1. tetragonal TlSe in I4/mcm: HSE06 calculated least direct gap 1.07 eV, calculated band gap with spin-orbit coupling 0.44 eV, calculated least direct gap with spin-orbit coupling 0.90 eV [measured: smallest direct gap = 1.05 eV (along c, polarised optical measurement), band gap = 0.74 eV (298 K)]
2. CaGdCuSeS2 in #63: r2SCAN calculated least direct gap 1.48 eV